DFT results

Q: What does r²SCAN give for Y$_6$GaP$_2$Se$_3$ in C2/m, monoclinic?
A: The color coordinate L* is 57, the colour parameter a* is 6, the CIE b* is -3 and the CIE 1976 a,b chroma is 7.

Task: estimate the r²SCAN result for LaAl in Cmcm, orthorhombic.
Answer: Re ε$_r$ at 633 nm wavelength -3.3 and imaginary part of the dielectric constant at a wavelength of 633 nm 26

Q: What does r²SCAN give for LaFe$_2$SiP in I4mm, tetragonal?
A: The ⟨q$_{Bader}$⟩(La) is 1.50 e, the ⟨q$_{Bader}$⟩(Fe) is 0.13 e, the ⟨q$_{Bader}$⟩(Si) is -0.59 e and the ⟨q$_{Bader}$⟩(P) is -1.18 e.

Q: What does r²SCAN give for Ho$_3$Ru$_2$Ge$_3$ in Cmcm, orthorhombic?
A: The electric field gradient V$_{zz}$ at Ru is -5.91 ×10²¹ V/m², the asymmetry parameter of the electric field gradient at Ru is 0.53, the abs(C$_Q$) for Ru is 65.7 MHz and the highest pure quadrupole resonance frequency of ruthenium is 18.8 MHz.

Task: estimate the r²SCAN result for ZrRh$_4$Zn$_2$Ge in P4/mmm, tetragonal.
Answer: bare conduction-electron plasma energy E$_p$ 3.21 eV, smallest principal value of unscreened ħω_p 2.90 eV, energy of the lowest plasmon mode 17.28 eV, solar-weighted absorptance of an optically thick sample 46 %, visible light transmittance of a 10 nm film 17 % and width of the hyperbolic region 0.00 eV

Q: What does PBEsol, with HSE06's band energies give for PdSnS in P213?
A: The hole density-of-states effective mass (HSE06 bands) is 1.50 mₑ and the electron mobility weighted by the density-of-states effective mass to the power 3/2 is 290 cm2/V·s.

In experiments on SiS2 (I-42d), the volume is 21.34 Å³/atom (diffraction).
Q: What does GGA-PBEsol give for SiS$_2$ in Pnnm, orthorhombic?
A: The mean atomic volume is 16.6 Å3/atom.

As measured, BiMnO3 (C2/c) has a saturation moment per atom of 0.72 μB (monoclinic distorted perovskite, ceramic, 5 K, magnetometry).
Task: estimate the BEEF-vdW result for BiMnO$_3$ in C2/c, monoclinic.
Answer: total magnetic moment per atom 0.80 μB/atom

Task: estimate the r²SCAN+rVV10 with HSE06 band edges result for a vacancy on the phosphorus sublattice in CdSnAsP in I2$_1$2$_1$2$_1$, orthorhombic (Δμ at the growth limit of lowest defect ΔH$_f$).
Answer: formation energy E$_f$ of the defect with charge 0 for a Fermi level at the top of the valence band 1.52 eV and formation energy E$_f$ of the defect with charge -1 for a Fermi level at the top of the valence band 1.88 eV

Task: estimate the r²SCAN+U result for SrMnF$_5$ in C2/c, monoclinic.
Answer: density of states effective mass for electrons 11 mₑ, CB effective density of states at 300 K 9.8e+20 cm⁻³, energy distance to the next-lowest conduction band with the same spin orientation 1.99 eV, hole eff. mass 3.8 mₑ, valence band DOS mass 9.2 mₑ and hole effective density of states (Nv) at 300 K 7e+20 cm⁻³

Q: What does r²SCAN give for LiPdPb in P6$_3$/mmc, hexagonal?
A: The formation energy is -0.42 eV per atom.

Task: estimate the r²SCAN+rVV10 with HSE06 band edges result for the TiO$_2$ (100) [P4$_2$/mnm]/NbO$_2$ (100) heterojunction.
Answer: valence band offset (TiO$_2$ relative to NbO$_2$) -2.04 eV and conduction band offset (TiO$_2$ relative to NbO$_2$) -0.18 eV

When La3S4 (I-43d) is measured, the bulk modulus is 74 GPa.
Task: estimate the PET-MAD, Reuss's bound at 300 K, on a structure that the potential relaxed and DFT didn't result for La$_3$S$_4$ in I$\bar{4}$3d, cubic.
Answer: bulk modulus K 71 GPa

Task: estimate the r²SCAN+U result for Cu$_2$Mn(PO$_4$)$_2$ in P1, triclinic.
Answer: minimum phosphorus–oxygen bond distance d$_{min}$ 1.51 angstrom, minimum copper–oxygen bond distance d$_{min}$ 1.91 angstrom and minimum manganese–oxygen bond distance d$_{min}$ 2.08 angstrom

Q: What does r²SCAN+rVV10 give for PrHg (110)/Ba$_3$W$_2$O$_9$ (11$\bar{2}$3) (remark: this method failed a lab check: work of separation)?
A: The work of interfacial separation is 1.30 J/m2.

Q: What does r²SCAN give for LaAuIn$_3$ in I4mm, tetragonal?
A: The electric field gradient V$_{zz}$ at La is 7.38 ×10²¹ V/m², the asymmetry parameter of the electric field gradient at La is 0.00, the abs(C$_Q$) for La is 36.8 MHz and the highest pure quadrupole resonance frequency of lanthanum is 7.88 MHz.

Q: What does r²SCAN give for ScNi2IrB in P4/mmm?
A: The DOS at E$_F$ is 0.41 per eV per atom.

When MgF2 (P42/mnm) is measured, the shear modulus is 53.9 GPa, the Young's modulus is 138 GPa (298 K), the Poisson's ratio is 0.271 (polycrystal, 293 K, hot pressed), the C11 is 138 GPa (single crystal), the C12 is 89.5 GPa (sellaite, single crystal) and the C13 is 64.17 GPa (single crystal, 300 K).
Task: estimate the r²SCAN0 result for sellaite (MgF$_2$).
Answer: shear modulus of a randomly oriented polycrystal 57.8 GPa, isotropic Young's modulus 148 GPa, Poisson's ratio of a randomly oriented polycrystal 0.277, C$_{11}$ 151 GPa, C$_{12}$ 100 GPa and C$_{13}$ 68.4 GPa

Q: What does MS-B86bl give for a titanium-on-scandium substitution (site 2 of 3) in Sc$_3$HfC$_2$Sb$_2$ in P3m1, trigonal (sublattice concentration 1/12) (remark: doubtful: it includes the strain energy of another functional's geometry)?
A: The substitution energy is 0.22 eV.

Task: estimate the r²SCAN0 result for Mg$_3$CoMn$_6$O$_{16}$ in P3m1, trigonal (remark: not the ground state).
Answer: total magnetic moment per atom 0.81 μB/atom

Q: What does r²SCAN give for CaCu2ZnSi in Imm2?
A: The bare conduction-electron plasma energy E$_p$ is 5.72 eV, the smallest principal value of unscreened ħω_p is 4.81 eV, the energy of the lowest plasmon mode is 13.88 eV, the −Re(ε)/Im(ε) at a wavelength of 633 nm is 0.21, the solar-weighted absorptance of an optically thick sample is 38 % and the visible light transmittance of a 10 nm film is 25 %.

Task: estimate the r²SCAN, corrected for spin-orbit coupling result for SbTeI in C2/m, monoclinic.
Answer: calculated direct band gap 1.15 eV

Q: What does r²SCAN give for LaMgAuZn$_2$ in Imm2, orthorhombic?
A: The absorption cross section per unit volume of a small sphere in water from 400 to 700 nm is 23 μm²/μm³ and the absorption cross section per unit volume of a small sphere in water from 700 to 1350 nm is 4.9 μm²/μm³.

Task: estimate the HSE result for a (010) slab of CdNiF$_4$ (~10 Å thick ({110} of the parent tetragonal lattice), outermost F replaced by Cl).
Answer: electron affinity χ 4.58 eV

Task: estimate the r²SCAN result for MgInGa$_2$ in Cmcm, orthorhombic.
Answer: color coordinate L* 91, colour parameter a* -1, CIE b* -2 and CIE 1976 a,b chroma 2

Q: What does r²SCAN+rVV10 give for Bi2Se in P-3m1?
A: The average interband ε₂ between 800 and 2500 nm is 18.

Task: estimate the r²SCAN+rVV10 result for C10H16Ag2I4N4 in P-1.
Answer: number of 1s electrons per hydrogen atom in filled states 0.6, normalized first moment of the occupied H 1s projected density of states about the VBM -6.94 eV, number of 5p electrons per iodine atom in filled states 5.6 and normalized first moment of the occupied I 5p projected density of states about the VBM -1.43 eV

Task: estimate the r²SCAN result for Ti$_{11}$Co$_4$Pd$_9$ in Cmmm, orthorhombic.
Answer: ⟨q$_{Bader}$⟩(Ti) 1.37 e, ⟨q$_{Bader}$⟩(Co) -1.13 e and ⟨q$_{Bader}$⟩(Pd) -1.17 e

Q: What does r²SCAN+U give for the (10-11) surface of Ba5Mn3O12F in P63/m (ending in half a plane of O over Ba, half a plane of O and O)?
A: The occupied surface-state energy relative to the VBM is 0.24 eV and the directionally averaged tensile surface stress is 0.2 N/m.

Task: estimate the r²SCAN result for Sc2CoRh in Fm-3m.
Answer: bare conduction-electron plasma energy E$_p$ 3.92 eV, energy of the lowest plasmon mode 11.60 eV, −Re(ε)/Im(ε) at a wavelength of 633 nm 0.11, solar-weighted absorptance of an optically thick sample 46 %, visible light transmittance of a 10 nm film 29 % and average interband ε₂ between 800 and 2500 nm 28

Q: What does r²SCAN+D3(BJ) give for W2NbS5Te in P3m1?
A: The bulk modulus K is 57 GPa.

Q: What does r²SCAN give for the (110) surface of Li2PtIn in F-43m?
A: The electron work function is 3.89 eV.